Calculated properties

niobium metal, at 2 GPa by GGA-PBEsol => lattice constant a 3.259 Å, density 8.913 g/cm³, mean distance to the nearest neighbour 2.822 Å, shortest distance from Nb to its first shell of neighbours 2.822 Å, longest distance from Nb to its first shell of neighbours 2.822 Å, change in volume -1.039 % [experiment: Nb (Im-3m) at ambient pressure: density = 8.56 g/cm³ (288 to 293 K); Nb (cubic, Im-3m) at ambient pressure: a = 3.301 Å]
CsK₂MnH₆ in I4/mmm by r²SCAN => calculated least direct gap 0.54 eV
Hf2SnN MAX phase in P63/mmc by GGA-PBE => net moment 0.0 μB per atom
ThSi2-type yttrium disilicide by linear response in PBEsol => electron-phonon coupling λ 0.73
SmPtSi in I4₁md by r²SCAN (remark: 4f moments left out) => net moment 0.0 μB per atom
tin sesquioxide in P2₁/c by r2SCAN with independent particles and HSE06's gap, at long wavelengths => long-wave birefringence by independent particles 0.078, long-wave refractive index by independent particles 2.20
(001)-oriented marcasite iron ditelluride surface in Pnnm, 5.8 Å film by GGA-PBEsol (remark: doubtful) => net moment 0.4 μB per atom
LiMgBi in F-43m by r2SCAN+rVV10 => density 5.87 g/cm³, cohesive energy 2.31 eV/atom, states at Fermi level 0.215 per eV per atom
Tl₄Ni₃Cl₁₀ in I4/mmm by r2SCAN+U+rVV10 => density 5.57 g/cm³, energy above competing phases 26 meV/atom
4H-SnS2 in P63mc, sheet, 2 layers by SevenNet-0+D3(BJ) (machine-learned potential) => cleavage energy 0.3 J/m²
antifluorite lithium sulphide, -1.5% biaxial strain in the (110) plane by GGA-PBEsol => lowest optical phonon at the zone centre (negative if imaginary) 339.3 cm⁻¹
CaHgTl in P-6m2 by GGA-PBEsol => energy of formation -0.4 eV per atom
MnNi₂Be₂ in P4mm by r²SCAN => energy of formation -0.3 eV per atom
WSeTe in P-3m1, 2D slab, 4 layers by PET-OMat-S+D3(BJ) (machine-learned potential) => cleavage energy 0.6 J/m²
(110)-oriented ordered W₀.₅Mo₀.₅Si₂ surface in Cmme, 3.9 Å film by rSCAN => work function 5.1 eV
ScCrHfO5 in Cc by GGA-PBE => largest atomic moment 2.34 μB, magnetisation 0.00 T, lead of parallel spins over the best other order -1.3 meV per magnetic atom
La₁₇Sc₁₅O₄₈ in P-1 by r²SCAN => lowest optical vibration at Γ 49 cm⁻¹, highest vibration at Γ, with the longitudinal shift 667 cm⁻¹, mean frequency of the polar vibrations 107 cm⁻¹
Cs₂GeH₆ in Fm-3m by DFT-LDA => volume 16 Å³ per atom
CsCuF₄ in P4/mmm, double counting: following, kelvin: 600 by PBEsol+DMFT at 600 K, paramagnetic => paramagnet's largest lasting local moment along one axis by DMFT 1.8 μB
LiZn₃ in Cmcm by r²SCAN => volume 14 Å³ per atom
3C-SiC in F-43m, +0.8% uniaxial strain along [110] by WC => hole mass (harmonic mean over directions) 0.491 m_e [experiment: unstrained SiC (3C, F-43m): hole mass = 0.45 m_e]
manganese chromite in Fd-3m by r2SCAN+rVV10 => volume 11 Å³ per atom [experiment: volume = 10.72 Å³/atom (diffraction)]
CsCl-type cesium bromide by GGA-PBEsol => static permittivity 8 [experiment: static permittivity = 6.7]
CaN₄ in P4/mbm by r²SCAN => highest vibration at Γ, without the longitudinal shift 2027 cm⁻¹, lowest optical vibration 147 cm⁻¹, root-mean-square frequency of the vibrations 723 cm⁻¹
TlAl₃Te₅ in Cm by HSE => calculated band gap 1.1 eV
AlZrF₆ in Fm-3m by GGA-PBE => largest atomic moment 0.43 μB, magnetisation 0.09 T, lead of parallel spins over the best other order 1 meV per magnetic atom
Ta₃Se₂ in P-3m1 by r2SCAN+rVV10 => density 11.48 g/cm³, energy above competing phases 171 meV/atom, cohesive energy 6.54 eV/atom, states at Fermi level 0.52 per eV per atom
cesium manganese iodide in P6₃/mmc by r2SCAN+U => energy of formation -1.3 eV per atom
Nb₄O₅Cl₈ in C2 by r2SCAN+rVV10 => energy of formation -2.2 eV per atom
AgCdSb2O7 in Imma by r²SCAN => volume 12 Å³ per atom
KSrCeSbO₆ in F-43m by r2SCAN+rVV10 => energy of formation -2.7 eV per atom
Fr₅Co₂O₇ in Pc by r2SCAN+U => density 6.26 g/cm³, energy above competing phases 72 meV/atom